First-principles data

| Compound | Symmetry | System | measured | Functional | Result |
|---|---|---|---|---|---|
| orthorhombic Mo2Nb | Fmmm | - | - | r²SCAN | E_hull 45 meV per atom; cohesive energy 5.97 eV/atom; electronic DOS g(EF) 0.52 per eV per atom; bare Sommerfeld coefficient 3.69 mJ/(mol K²); D_calc 9.65 g/cc |
| Co3Si | Pm-3m | -0.75% biaxial strain in the (111) plane | - | PBEsol+DMFT | Sommerfeld coefficient γ 30.472 mJ/(mol K²) |
| orthorhombic Zn2Cu2La3Si4 | Immm | - | - | r²SCAN | E_hull 11 meV per atom; cohesive energy 4.41 eV/atom; electronic DOS g(EF) 0.39 per eV per atom; bare Sommerfeld coefficient 10.1 mJ/(mol K²); D_calc 5.96 g/cc |
| monoclinic V3S4 | C2/m | - | - | r²SCAN | heat capacity at constant pressure (T = 300 K) 156.1 J/(mol K); specific heat capacity at 300 K 0.555 J/(g K); molar electronic heat capacity Ce 0.7 J/(mol K) |
| tetragonal Ag4AsSe5 | I4 | - | - | r²SCAN | E_hull 51 meV per atom; cohesive energy 2.78 eV/atom; electronic DOS g(EF) 0.53 per eV per atom; bare Sommerfeld coefficient 12.5 mJ/(mol K²); D_calc 7.15 g/cc |
| cubic ZnCr4Mo | F-43m | - | - | PBEsol+DMFT | Sommerfeld coefficient γ 7.494 mJ/(mol K²) |
| orthorhombic Rh3Ni2Cr3 | Immm | - | - | r²SCAN | cohesive energy 4.59 eV/atom; electronic DOS g(EF) 0.92 per eV per atom; bare Sommerfeld coefficient 17.36 mJ/(mol K²); D_calc 9.49 g/cc |
| orthorhombic Sn2Cu4La3Ge2 | Immm | - | - | r²SCAN | E_hull 0.0 meV per atom; cohesive energy 4.43 eV/atom; electronic DOS g(EF) 0.25 per eV per atom; bare Sommerfeld coefficient 6.5 mJ/(mol K²); D_calc 7.51 g/cc; SOC-corrected formation energy -0.644 eV/atom |
| monoclinic GdS2 | P21/c | - | - | r²SCAN | heat capacity at 50 K and constant volume 18.6 J/(mol K); heat capacity at 100 K and constant volume 42.3 J/(mol K); heat capacity at 200 K and constant volume 62.7 J/(mol K); heat capacity at 298 K and constant volume 68.7 J/(mol K); heat capacity at 600 K and constant volume 73.2 J/(mol K); heat capacity at 1000 K and constant volume 74.1 J/(mol K) |
| tetragonal Ni4ZrP2 | P42/mnm | - | - | PBEsol+DMFT | Sommerfeld coefficient γ 19.418 mJ/(mol K²) |
| hexagonal Cd3Ru2Y | P6/mmm | at 15 GPa | - | PBEsol+DMFT | Sommerfeld coefficient γ 17.826 mJ/(mol K²) |
| HoMoO4F | P21/c | - | - | r²SCAN | S_vib(50 K) 11.9 J/(mol K); S_vib(100 K) 42.7 J/(mol K); S_vib(200 K) 103.6 J/(mol K); S_vib(298 K) 152.6 J/(mol K); S_vib(600 K) 256.2 J/(mol K); S_vib(1000 K) 340.2 J/(mol K) |
| A15 V3Si | - | -1.5% [111] uniaxial strain | V3Si (Pm-3n): Sommerfeld coefficient = 52.8 mJ/(mol K²) (below a martensitic transformation at 21.2 K, by heat capacity, on a single crystal) | PBEsol+DMFT | Sommerfeld coefficient γ 23.420 mJ/(mol K²) |
| hexagonal La3S5 | P63/mcm | - | - | r²SCAN | E_hull 69 meV per atom; cohesive energy 5.63 eV/atom; electronic DOS g(EF) 0.06 per eV per atom; bare Sommerfeld coefficient 1.20 mJ/(mol K²); D_calc 5.00 g/cc |
| LaRh2Cu4 | I4/mmm | - | - | PBEsol+DMFT | Sommerfeld coefficient γ 19.236 mJ/(mol K²) |
| tetragonal ReKO4 | I41/a | - | heat capacity = 122.6 J/(mol K) (298 K) | r²SCAN | heat capacity at 50 K and constant volume 38.4 J/(mol K); heat capacity at 100 K and constant volume 68.4 J/(mol K); heat capacity at 200 K and constant volume 98.4 J/(mol K); heat capacity at 298 K and constant volume 113.4 J/(mol K); heat capacity at 600 K and constant volume 135.6 J/(mol K); heat capacity at 1000 K and constant volume 144.0 J/(mol K) |
| TaMoSi | - | (010) film, about 12 Å thick ({100} on the underlying tetragonal axes), with Nb for the outermost Ta | - | PBEsol+DMFT | Sommerfeld coefficient γ 5.988 mJ/(mol K²) |
| monoclinic Ti3Ca2O8 | C2/m | - | - | r²SCAN, harmonic, at constant volume | harmonic heat capacity CV at 298 K (r2SCAN) 244 J/(mol K) |
| rhombohedral Ni9ScMg2 | R-3m | +2% (0001) biaxial strain, out-of-plane dimension fixed | - | PBEsol+DMFT | Sommerfeld coefficient γ 68.29 mJ/(mol K²) |
| rhombohedral TiZrHf2N4 (11-20) | R-3m | thickness t = 7.9 Å | - | PBEsol+DMFT | Sommerfeld coefficient γ 9.344 mJ/(mol K²) |
| monoclinic MoO2I2 | C2/c | at 2 GPa | - | PBEsol+DMFT | Sommerfeld coefficient γ 2.035 mJ/(mol K²) |
| cubic Pd2CuSe4 | Fd-3m | - | - | r²SCAN | E_hull 3 meV per atom; cohesive energy 3.48 eV/atom; electronic DOS g(EF) 0.51 per eV per atom; bare Sommerfeld coefficient 8.33 mJ/(mol K²); D_calc 6.87 g/cc |
| hexagonal AlV3C2 | P63/mmc | - | - | r²SCAN | heat capacity at 50 K and constant volume 4.8 J/(mol K); heat capacity at 100 K and constant volume 33.0 J/(mol K); heat capacity at 200 K and constant volume 81.6 J/(mol K); heat capacity at 298 K and constant volume 108.0 J/(mol K); heat capacity at 600 K and constant volume 136.8 J/(mol K); heat capacity at 1000 K and constant volume 144.6 J/(mol K) |
| orthorhombic Mn2Nb4Si5 | Ibam | - | - | r²SCAN | E_hull 23 meV per atom; cohesive energy 5.62 eV/atom; electronic DOS g(EF) 0.41 per eV per atom; bare Sommerfeld coefficient 10.7 mJ/(mol K²); D_calc 6.49 g/cc |